Researchers measured P2O5 (Fdd2, 56 atoms per cell, diffraction) and found that its cell volume is 697 Å³, or 12.45 Å³ per atom.

Researchers measured MgTiO3 (E2_2, R-3, hexagonal axes, Z = 6) and found that its cell volume is 307.7 Å³, or 10.26 Å³ per atom.